Computed values

PET-OMAD-S (machine-learned potential) predicts that sodium chloride (NaCl) has a mean linear thermal expansion coefficient at 300 K of 36.99 10⁻⁶/K, a mean Grüneisen parameter at 300 K of 1.547, a heat capacity at constant pressure at 300 K of 50.34 J/(mol K) and an entropy at 298.15 K of 72.32 J/(mol K). Experimentally, it has a linear thermal expansion coefficient of 39.7 10⁻⁶/K (293 K), a Grüneisen parameter of 1.57 (at the Debye temperature), a heat capacity of 12 cal/(mol K) (298 K) and a standard entropy of 17.2 cal/(mol K) (298 K, heat capacity integration).
PET-OMAD-S (machine-learned potential) predicts that CaB6 (Pm-3m) has a lowest optical phonon at the zone centre (negative if imaginary) of 107.9 cm⁻¹, a mean linear thermal expansion coefficient at 300 K of 6.020 10⁻⁶/K, a mean Grüneisen parameter at 300 K of 1.161, a heat capacity at constant pressure at 300 K of 98.56 J/(mol K) and an entropy at 298.15 K of 91.07 J/(mol K). As measured, it has a linear thermal expansion coefficient of 6.48 10⁻⁶/K (CaB6 type) and a standard entropy of 18.47 cal/(mol K) (298 K).
PET-OMat, harmonic (on a structure that the potential relaxed and DFT didn't) predicts that monoclinic K3Fe4S6 (#12) has a ratio of the lowest phonon gap's upper edge to its lower (1 if there is no gap) by a learned potential of 1.05, a zero-point energy by a learned potential of 34.9 meV per atom, a vibrational entropy at 298 K by a learned potential of 426 J/(mol K) and a harmonic heat capacity at 298 K by a learned potential of 298 J/(mol K).
PET-OMAD-S (machine-learned potential) predicts that InGa3P4 (P-4m2) has a lowest optical phonon at the zone centre (negative if imaginary) of 60.70 cm⁻¹, a mean linear thermal expansion coefficient at 300 K of 5.061 10⁻⁶/K, a mean Grüneisen parameter at 300 K of 0.653, a heat capacity at constant pressure at 300 K of 178.00 J/(mol K) and an entropy at 298.15 K of 229.12 J/(mol K).
PBEsol, harmonic predicts that TlBAs2 (I-42d) has a ratio of the lowest phonon gap's upper edge to its lower by PBEsol (1 if there is no gap) of 2.08, a zero-point energy by PBEsol of 44.7 meV per atom, a vibrational entropy at 298 K by PBEsol of 125.6 J/(mol K) and a harmonic heat capacity at 298 K by PBEsol of 86.0 J/(mol K).
PET-OMAD-S (machine-learned potential) gives indium antimonide (InSb) a mean linear thermal expansion coefficient at 300 K of 0.057 10⁻⁶/K, a mean Grüneisen parameter at 300 K of 0.007, a heat capacity at constant pressure at 300 K of 48.34 J/(mol K) and an entropy at 298.15 K of 87.66 J/(mol K). Measurements on InSb (F-43m) find a linear thermal expansion coefficient of 5.1 10⁻⁶/K (sphalerite, 298 K), a Grüneisen parameter of 0.56 (high-temperature value, thermal expansion), a heat capacity of 49.5 J/(mol K) (298.15 K) and a standard entropy of 86.2 J/(mol K) (298.15 K).
PBEsol, quasi-harmonic to first order, at constant pressure gives orthorhombic SrTa2S4 (#44) a heat capacity at constant pressure at 300 K by PBEsol of 155.4 J/(mol K).
r2SCAN, quasi-harmonic to first order, at constant pressure, with the electrons' part, if any predicts that cubic K4Mg4H3F9 (#223) has a heat capacity at constant pressure at 300 K by r2SCAN of 400 J/(mol K).
a learned potential, harmonic, at constant volume, on a structure that the potential relaxed and DFT didn't gives CdGaAlS4 (I-4) a harmonic heat capacity at 298 K by a learned potential of 151.9 J/(mol K).
PET-OMAD-S (machine-learned potential) gives trigonal AlBNP (#156) a lowest optical phonon at the zone centre (negative if imaginary) of 169.0 cm⁻¹, a mean linear thermal expansion coefficient at 300 K of 3.386 10⁻⁶/K, a thermal expansion coefficient across the c axis at 300 K of 3.979 10⁻⁶/K, a thermal expansion coefficient along the c axis at 300 K of 2.201 10⁻⁶/K, a mean Grüneisen parameter at 300 K of 0.734 and a heat capacity at constant pressure at 300 K of 63.28 J/(mol K).
PBEsol, harmonic gives hexagonal PrPd2H2 (#191) a vibrational entropy at 298 K by PBEsol of 137.5 J/(mol K), a lowest phonon among the waves that double the cell (negative if imaginary) by PBEsol of 52 cm⁻¹, a highest phonon at Γ without the LO shift by PBEsol of 1316 cm⁻¹, a mean phonon frequency by PBEsol of 407 cm⁻¹, a zero-point energy by PBEsol of 75.6 meV per atom and a ratio of the lowest phonon gap's upper edge to its lower (1 if there is no gap) by PBEsol of 2.12.
PET-OMAD, quasi-harmonic to first order, at constant pressure (on a structure that the potential relaxed and DFT didn't) predicts that HT-lithium cobalt oxide (LiCoO2) has a heat capacity at constant pressure at 300 K by a learned potential of 74.4 J/(mol K). In experiments on it, the heat capacity is 71.56 J/(mol K) (298.15 K, adiabatic calorimetry).
DFT-PBEsol predicts that galena (PbS) (Fm-3m) has a mean linear thermal expansion coefficient at 300 K of 19.95 10⁻⁶/K, a mean Grüneisen parameter at 300 K of 2.303, a heat capacity at constant pressure at 300 K of 50.34 J/(mol K) and an entropy at 298.15 K of 89.60 J/(mol K). Experimentally, it has a linear thermal expansion coefficient of 20.3 10⁻⁶/K (cubic), a Grüneisen parameter of 1.9 (polycrystal, 340 K, approximate value), a heat capacity of 49.5 J/(mol K) (298.15 K, evaluated compilation) and a standard entropy of 91.3 J/(mol K) (cubic, 298 K).
r2SCAN+rVV10, harmonic, at constant volume gives orthorhombic K2Ag2ZrTe4 (#21) a harmonic heat capacity at 298 K by r2SCAN of 218.7 J/(mol K).
a learned potential, quasi-harmonic to first order, at constant pressure, on a structure that the potential relaxed and DFT didn't gives orthorhombic Hf3Ir2Si3 (#63) a heat capacity at constant pressure at 300 K by a learned potential of 181.6 J/(mol K).
a learned potential, quasi-harmonic to first order, at constant pressure, on a structure that the potential relaxed and DFT didn't predicts that Gd3Co7Ni2B6 (Cmmm) has a heat capacity at constant pressure at 300 K by a learned potential of 382 J/(mol K).
PET-OMAD-S (machine-learned potential) predicts that hexagonal Mg3ScB8 (#191) has a mean linear thermal expansion coefficient at 300 K of 6.157 10⁻⁶/K, a mean Grüneisen parameter at 300 K of 1.057, a heat capacity at constant pressure at 300 K of 194.2 J/(mol K) and an entropy at 298.15 K of 136.8 J/(mol K).
PET-OMAD-S (machine-learned potential) predicts that cubic BaPb3F8 (#221) has a mean linear thermal expansion coefficient at 300 K of 29.13 10⁻⁶/K, a mean Grüneisen parameter at 300 K of 2.879, a heat capacity at constant pressure at 300 K of 305.0 J/(mol K) and an entropy at 298.15 K of 450.4 J/(mol K).
PET-OMAD, harmonic (on a structure that the potential relaxed and DFT didn't) predicts that Cs2CuSb (Cmcm) (element: Cu) has a ratio of the lowest phonon gap's upper edge to its lower (1 if there is no gap) by a learned potential of 1.46, a zero-point energy by a learned potential of 14.2 meV per atom, a vibrational entropy at 298 K by a learned potential of 220.4 J/(mol K), a harmonic heat capacity at 298 K by a learned potential of 98.0 J/(mol K), a mean frequency of Cu's vibrations by a learned potential of 105 cm⁻¹ and a root-mean-square displacement of Cu along one axis at 298 K by a learned potential of 0.219 Å.
PBEsol, harmonic predicts that beta1-NiZn (P4/mmm) (element: Zn) has a ratio of the lowest phonon gap's upper edge to its lower (1 if there is no gap) by PBEsol of 1, a zero-point energy by PBEsol of 34.2 meV per atom, a vibrational entropy at 298 K by PBEsol of 60.4 J/(mol K), a harmonic heat capacity at 298 K by PBEsol of 46.4 J/(mol K), a mean frequency of Zn's vibrations by PBEsol of 182 cm⁻¹ and a root-mean-square displacement of Zn along one axis at 298 K by PBEsol of 0.074 Å.
PET-OMAD, harmonic, on a structure that the potential relaxed and DFT didn't gives SrInPbH (P3m1) (element: Sr) a ratio of the lowest phonon gap's upper edge to its lower (1 if there is no gap) by a learned potential of 1.16, a zero-point energy by a learned potential of 43.6 meV per atom, a vibrational entropy at 298 K by a learned potential of 160.0 J/(mol K), a mean frequency of Sr's vibrations by a learned potential of 76 cm⁻¹, a mean force constant of Sr by a learned potential of 35 N/m and a root-mean-square displacement of Sr along one axis at 0 K by a learned potential of 0.0552 Å.
DFT-PBEsol gives epsilon-ZrH2 (I4/mmm) a lowest optical phonon at the zone centre (negative if imaginary) of 1069 cm⁻¹, a mean linear thermal expansion coefficient at 300 K of 5.323 10⁻⁶/K, a mean Grüneisen parameter at 300 K of 1.212, a heat capacity at constant pressure at 300 K of 29.682 J/(mol K) and an entropy at 298.15 K of 33.96 J/(mol K). When ZrH2 (I4/mmm) is measured, the linear thermal expansion coefficient is 9.3 10⁻⁶/K (polycrystal, 297 to 573 K, X-ray diffraction), the heat capacity is 31 J/(mol K) (single crystal, 298 K) and the standard entropy is 35 J/(mol K) (single crystal, 298 K).
PET-OMAD-S (machine-learned potential) predicts that tetragonal MgHgS2 (#115) has a lowest optical phonon at the zone centre (negative if imaginary) of 52.05 cm⁻¹, a mean linear thermal expansion coefficient at 300 K of 2.889 10⁻⁶/K, a mean Grüneisen parameter at 300 K of 0.310, a heat capacity at constant pressure at 300 K of 91.04 J/(mol K) and an entropy at 298.15 K of 140.76 J/(mol K).
PBEsol+DMFT at 600 K with a fixed double counting, paramagnetic gives chromium aluminum carbide MAX phase (double counting: fixed, kelvin: 600) a paramagnet's gap by DMFT of 0.0 eV, a mass enhancement by DMFT of 1.5, an electronic heat capacity coefficient γ by DMFT, per formula unit of 10.7 mJ/(mol K²), a paramagnet's largest lasting local moment along one axis by DMFT of 0.4 μB and a largest instantaneous local moment along one axis by DMFT of 1.99 μB. In the lab, Cr2AlC (P63/mmc) shows a band gap of 0 eV (a metal, no gap) and a Sommerfeld coefficient of 17.16 mJ/(mol K²) (on a polycrystal).